DFT results

## AgSbS16F6 (C2/c)
HSE06+D3(BJ) results
remark: doubtful
hole mass (harmonic mean over directions): 2.850 m_e

## CaLa<sub>2</sub>Cu<sub>4</sub>Si<sub>4</sub> (Immm), neutral Va<sub>Cu</sub> center (4-fold site), relative to the pure elements, supercell of 33 atoms
N12 results
remark: doubtful: it includes the strain energy of another functional's geometry
formation energy: 2.10 eV

## GaAlTeO6 (P42nm), at 600 K
r²SCAN results
lattice thermal conductivity: 10 W/(m K)
isotopically pure lattice thermal conductivity: 10 W/(m K)
lattice thermal conductivity in 100 nm grains: 7.1 W/(m K)
lattice thermal diffusivity: 2.7 mm²/s
isochoric heat capacity: 3.72 MJ/(m³ K)
heat capacity weighted anharmonic linewidth percent of frequency: 2.0

## Hf3SiO8 (P-43m)
r²SCAN results
shear modulus: 99 GPa
Young's modulus: 263 GPa

## Nb2Zn3Al (R-3m)
r²SCAN results
resistivity times mean free path along worst axis: 16.9 ×10⁻¹⁶ Ω m²

## Fe<sub>2</sub>NiIr<sub>5</sub> (I4/mmm)
r²SCAN results
bulk modulus: 290 GPa

## tetragonal InPS<sub>4</sub> (100) grown on cubic SiC<sub>2</sub>N<sub>4</sub> (111)
r2SCAN+rVV10 results
shortest distance across: 1.71 Å

## BaCuIn<sub>4</sub> (Cmcm)
r²SCAN results
resistivity times mean free path along worst axis: 23.2 ×10⁻¹⁶ Ω m²

## SrNi2TeO6 (R3)
r2SCAN+U results
electron mass (in the ab plane): 0.42 m_e
electron mass (along c): 0.34 m_e

## Li<sub>4</sub>HfPtO<sub>6</sub> (C2)
r2SCAN+D3(BJ)-ATM results
mean electron effective mass: 2.20 m_e

## CsZnScTe<sub>2</sub>Se (Cmcm)
r2SCAN+rVV10 results
formation energy: -1.31 eV/atom

## orthorhombic Cu<sub>3</sub>Ge (001) grown on cubic TiC (100)
r2SCAN+rVV10 results
work of separation: 2.15 J/m²
shortest distance across: 1.94 Å
contact potential: -0.0375 eV

## V<sub>3</sub>PdPt<sub>12</sub> (P4/mmm)
r²SCAN results
nearest neighbours (V–Pt): 2.66 Å
nearest neighbours (Pt–Pt): 2.73 Å
nearest neighbours (Pd–Pt): 2.75 Å

## NbAl<sub>8</sub> (R3m), dopants far apart
HSE results
density of states within about 0.4 eV of the Fermi level: 0.303 states/eV per atom

## nickel chromate (NiCrO<sub>4</sub>) (Cmcm)
r²SCAN results
volume: 11.3 Å³/atom
expt.: volume = 11.51 Å³/atom (diffraction)

## NbRuIrCo (Pmmm)
HSE results
lowest optical phonon at the zone centre (negative if imaginary): 150.7 cm⁻¹

## MgCrSe<sub>2</sub> (P4/mmm)
HSE results
calculated band gap: 0.00 eV

## Ruddlesden–Popper Sr<sub>3</sub>V<sub>2</sub>O<sub>7</sub>, +1.2% [100] uniaxial strain
CHGNet 0.3.0 (machine-learned potential) results
energy relative to the unstrained cell: 0.502 meV/atom
uniaxial stress, positive in tension: 1.011 GPa

## Fd-3m ZnGa2O4(110) on F-43m AlSb(110)
r2SCAN+rVV10 results
work of separation: 1.51 J/m²
shortest distance across: 1.79 Å
interface dipole: 0.0239 eV

## Ag<sub>6</sub>TeF<sub>12</sub> (R-3)
r²SCAN results
magnetisation: 0.079 T
spin polarisation at Fermi level: -99 %

## CaMgSi (P21/m)
r²SCAN results
energy above hull: 8 meV/atom
cohesive energy: 3.32 eV/atom
density: 2.25 g/cm³

## La<sub>12</sub>Co<sub>6</sub>Ag (Im-3)
r2SCAN with spin–orbit coupling results
magnetic anisotropy constant: 0.13 MJ/m³
magnetic anisotropy energy: 0.070 meV per magnetic atom

## hafnium (Hf) (Fmm2)
r²SCAN results
interband ε2 (3 eV): 13
interband ε2 (5 eV): 8.0

## Na<sub>2</sub>TlInBr<sub>4</sub> (P2/m), +3% [100] uniaxial strain
r²SCAN results
lowest optical phonon at the zone centre (negative if imaginary): 30.17 cm⁻¹

## full-Heusler Co<sub>2</sub>FeSi
HSE results
net magnetic moment: 1.50 μB/atom
expt.: saturation moment per atom = 1.492 μB (L2_1 Heusler, 5 K, SQUID magnetometry)

## P-3m1 HfSe2(0001) on P-6m2 GaSe(0001)
r2SCAN+rVV10 with HSE06 band edges results
valence offset (film less substrate): -0.401 eV
conduction offset (film less substrate): -1.18 eV

## Cu<sub>2</sub>RuO<sub>5</sub> (P4mm)
GW (G₀W₀@r2SCAN) results
quasiparticle weight at valence top: 0.65
quasiparticle weight at conduction bottom: 0.63

## Ti2Ni2Sn (P42/mnm), neutral Ti vacancy (7-fold site), 40-atom cell
optPBE-vdW results
density of states within about 0.4 eV of the Fermi level: 0.704 states/eV per atom

## BeHgZn2Te2Se2 (P1)
DD-RSH-CAM results
calculated smallest direct gap: 2.158 eV

## TlSc<sub>5</sub>S<sub>8</sub> (C2/m)
r2SCAN shifted to the HSE06 gap results
calculated onset above band gap: 0.44 eV
onset of direct absorption at 10 per μm: 3.33 eV
direct absorption at 589 nm: 0.00 per μm
efficiency of an ideal solar cell 0.5 μm thick by direct absorption: 5.4 %

## Na8Bi7SbO24 (R3)
HSE results
volume: 14.2 Å³/atom

## YHfB4 (P6/mmm)
r²SCAN results
interband ε2 (3 eV): 14
interband ε2 (5 eV): 8.8